DFT results

LiPt in P-6m2
functional: DFT-r2SCAN
bare conduction-electron plasma energy E_p: 7.03 eV
minimum Drude plasma frequency over polarization directions: 3.46 eV
lowest-energy plasmon: 10.75 eV
plasmonic FOM (−Re ε/Im ε) at 633 nm: 1.1
solar absorptance of an opaque sample: 37 %

Ti5PdIn4 in P4/mmm
functional: DFT-r2SCAN
Ti–Pd nearest-neighbor distance: 2.77 Å
closest In–In contact distance: 2.95 Å
closest Ti–Ti contact distance: 2.95 Å

YZn11Ge in C2/m
functional: DFT-r2SCAN
interband ε_2 at 3 eV: 18
interband ε_2 at 5 eV: 4.4

K2TlLaCl6 in P2_1/c
functional: r2SCAN+rVV10
3p orbital population per K atom (occupied states): 6.0
normalized first moment of the occupied K 3p projected density of states about the VBM: -11.83 eV
6s orbital population per Tl atom (occupied states): 1.9
normalized first moment of the occupied Tl 6s projected density of states about the VBM: -2.73 eV
6p orbital population per Tl atom (occupied states): 0.8
5d orbital population per La atom (occupied states): 1.6

Hf3TiO8 in P-1, interstitial Ti
functional: r2SCAN with HSE06 band edges
remark: further charges may be stable
(4+/3+) level relative to the valence band maximum: 2.03 eV
(4+/3+) level's depth below the conduction band minimum: 2.56 eV
(3+/2+) level relative to the valence band maximum: 3.00 eV
(3+/2+) level's depth below the conduction band minimum: 1.59 eV

Pnma CaTiO3(100) on Pnma YAlO3(001)
functional: r2SCAN+rVV10
work per unit area to separate the interface into two free surfaces: 3.13 J/m^2
shortest interatomic distance across the interface: 1.90 Å
interface dipole: -0.243 eV

Ni3Pt4 in R3
functional: DFT-r2SCAN
electronic density of states at the Fermi level N(E_F): 0.97 per eV per atom

PuO2(SeO3) in P21/m
functional: DFT-HSE06
calculated energy gap: 3.01 eV

TlHg2UCl6 in Fm-3m
functional: r2SCAN+U shifted to the HSE06 gap
α_dir(589 nm): 1.4 per μm
maximum theoretical PV efficiency for a 0.5-micrometer-thick absorber (direct absorption only): 14.0 %

ThFe4Al8 in I4/mmm
functional: DFT-r2SCAN
largest sphere-integrated spin magnetisation: 2.13 μ_B
mean spin splitting ⟨ΔE_s⟩ of the filled bands (topmost 1 eV): 0.077 eV
average spin splitting in the lowest 1 eV of unoccupied states: 0.12 eV
maximum spin polarisation of the current: 17 %
energy by which the best altermagnetic configuration is favored over the best non-altermagnetic one: 2.8 meV per magnetic atom
observed: ordered moment 1 μB (powder, for Fe, 1.5 K, neutron diffraction)

Rb3Na2RhF9 in P-3m1
functional: DFT-r2SCAN
E_above_hull: 27 meV/atom
atomisation energy per atom: 3.80 eV/atom
ρ_calc: 3.95 g/cc

NaBa2BrO6 in Fm-3m
functional: DFT-HSE06
calculated minimum direct band gap: 2.78 eV

Ag2CdSiTeSe3 in Cm, electrons
functional: r2SCAN + spin-orbit coupling
remark: The undoped crystal's own electrons and holes change the coefficient by 10 μV/K or more up to 10¹⁸ per cm³ at 900 K, and the second set's often at heavier doping and lower temperature too. Those values hang on the gap, and on giving electrons and holes the same relaxation time. r2SCAN usually makes a gap too narrow. HSE06 gives these bands a gap of 1.20 eV
600 K Seebeck coefficient when doped to 1e+18 carriers per cubic centimeter: -320 μV/K
600 K Seebeck coefficient when doped to 1e+19 carriers per cubic centimeter: -146 μV/K
600 K Seebeck coefficient when doped to 1e+20 carriers per cubic centimeter: -51 μV/K

MgCoCu in P-4m2
functional: DFT-r2SCAN
ρ_calc: 5.93 g/cc
formation energy with respect to competing phases: 60 meV/atom
atomisation energy per atom: 3.46 eV/atom
electronic density of states at the Fermi level N(E_F): 0.57 per eV per atom

Ti3Nb3Ge2Si in P-62m, (10-10) surface, 5.9 Å film
functional: HSE12s
workfunction: 3.94 eV

Na14Mn2O9 in P-3
functional: r2SCAN+U
Curie temperature: 6.4 K
T_MF: 8.3 K
asymptotic Curie temperature: 8.3 K
magnon bandwidth: 1.2 meV
magnon stiffness constant D: 5.3 meV Å²
A_exch: 0.06 pJ/m

MgFe(CO3)2 in P-1
functional: r2SCAN+U
remark: without LO-TO splitting
highest optical phonon frequency at Γ: 1445 cm^-1

Ag4P2S7 in C2/c, substitutional N impurity at the S site, site 4e at 0 -0.0 0.25
functional: r2SCAN with HSE06 band edges
(0/1-) level relative to the valence band maximum: 0.15 eV
(0/1-) level's depth below the conduction band minimum: 2.75 eV

La3Ga2Ge3 in Cmcm
functional: DFT-r2SCAN
interband ε_2 at 0.5 eV: 36
interband ε_2 at 0.75 eV: 32
interband ε_2 at 1 eV: 25
interband ε_2 at 1.25 eV: 24
interband ε_2 at 1.5 eV: 21
interband ε_2 at 2 eV: 19

cubic Sc2O3 in Ia-3, F on O's site next to a vacancy of Sc
functional: DFT-HSE06
binding energy (isolated defects minus complex) for F_O^• + V_Sc′′′ ⇌ (F_O–V_Sc)′′: 1.37 eV

MnFeGaO4 in Imma
functional: r2SCAN+U
one-dimensional rms displacement of Mn atoms at 298 K: 0.073 Å
one-dimensional rms displacement of Fe atoms at 298 K: 0.069 Å
one-dimensional rms displacement of Ga atoms at 298 K: 0.066 Å
one-dimensional rms displacement of O atoms at 298 K: 0.073 Å

HfAgCu in I4mm
functional: BEEF-vdW
remark: without LO-TO splitting
highest optical phonon frequency at Γ: 168 cm^-1

CdHgZn2S4 in I-42m, +2% uniaxial strain along [001], other dimensions held
functional: DFT-HSE06
average nearest-neighbour interatomic distance: 2.428 Å
shortest S–neighbor distance in the first coordination shell: 2.385 Å
longest S–X distance (X = first-shell neighbor): 2.567 Å

52SnO2–28GeO2–20WO3 glass (mol%)
functional: r2SCAN+rVV10
remark: a learned potential made the glass
density d: 5.82 g/cc

HgTeO3 in P-1
functional: DFT-r2SCAN
electron–LO-phonon coupling constant α_e: 2.90
electron-polaron binding energy E_b: 116 meV
polaron-renormalized electron effective mass: 1.7 m₀
hole Fröhlich coupling constant: 4.29
E_bind of the hole polaron: 174 meV
⟨ħω_LO⟩: 38 meV

BaPtTeO6 in P312
functional: DFT-r2SCAN
powder SHG coefficient: 1.74 pm/V
largest second-harmonic generation d coefficient for all-parallel polarisations: 2.52 pm/V
Miller's ratio: 0.063 pm/V

Ca5P3 in P6_3/mcm
functional: DFT-r2SCAN
average Bader volume of Ca: 15.2 Å^3
average Bader volume of P: 38.2 Å^3

Ge2ON2 in Cmc2_1, at 600 K
functional: DFT-r2SCAN
κ_L along a: 14 W/(m K)
κ_L along b: 20 W/(m K)
κ_lat (c axis): 22 W/(m K)

Ag2GaAl in C2/c
functional: DFT-r2SCAN
bare conduction-electron plasma energy E_p: 6.92 eV
minimum Drude plasma frequency over polarization directions: 6.65 eV
lowest-energy plasmon: 11.34 eV
plasmonic FOM (−Re ε/Im ε) at 633 nm: 0.72
solar absorptance of an opaque sample: 25 %
T_lum (film thickness 10 nm): 15 %

cubic AlAs(110) with an α2-Ti3Al(0001) overlayer
functional: r2SCAN+rVV10
remark: this method failed a lab check: work of separation
work per unit area to separate the interface into two free surfaces: 2.33 J/m^2

Al3O3(PO4) in R3m, (11-20) slab, AlO-terminated, with O beneath, from the bulk band edges
functional: DFT-HSE06
surface EA: 1.58 eV

monoclinic SrAl4O7(100) with a hexagonal Re(10-10) overlayer
functional: r2SCAN+rVV10
shortest interatomic distance across the interface: 2.11 Å
interface dipole: 2.56 eV